In2PbZnCl6 (space group R-3) was studied in MACE-MPA-0 (machine-learned potential), where its lowest optical phonon at the zone centre (negative if imaginary) equals 36.69 cm⁻¹.
beta-zinc oxalate was studied in r2SCAN meta-GGA, where its theoretical band gap equals 3.73 eV.
Experimentally, Sc2Si2O7 (C2/m) at ambient pressure has a volume of 11.47 Å³/atom (diffraction). Within MACE-MPA-0+D3(BJ) (machine-learned potential), thortveitite (scandium disilicate) (at 10 GPa) is found to have a volume of 11.0 Å³/atom.
KHgI3 (space group Pna21) was studied in r2SCAN+rVV10, where its mean phonon frequency (K) equals 93 cm-1, its mean phonon frequency (Hg) equals 58 cm-1 and its mean phonon frequency (I) equals 68 cm-1.